Computed values

Compound & Symmetry & Case & Theory & GGA-RPBE atomic volume [Å^3/atom] & E_form (GGA-RPBE) [eV atom⁻¹] & expt. \\
\hline
B1 N1 & F-43m & compare: structure & RPBE & 6.05 & -1.006 & volume 5.91 Å³/atom (diffraction), formation enthalpy -266.9 kJ/mol (powder, 298.15 K, fluorine bomb calorimetry) \\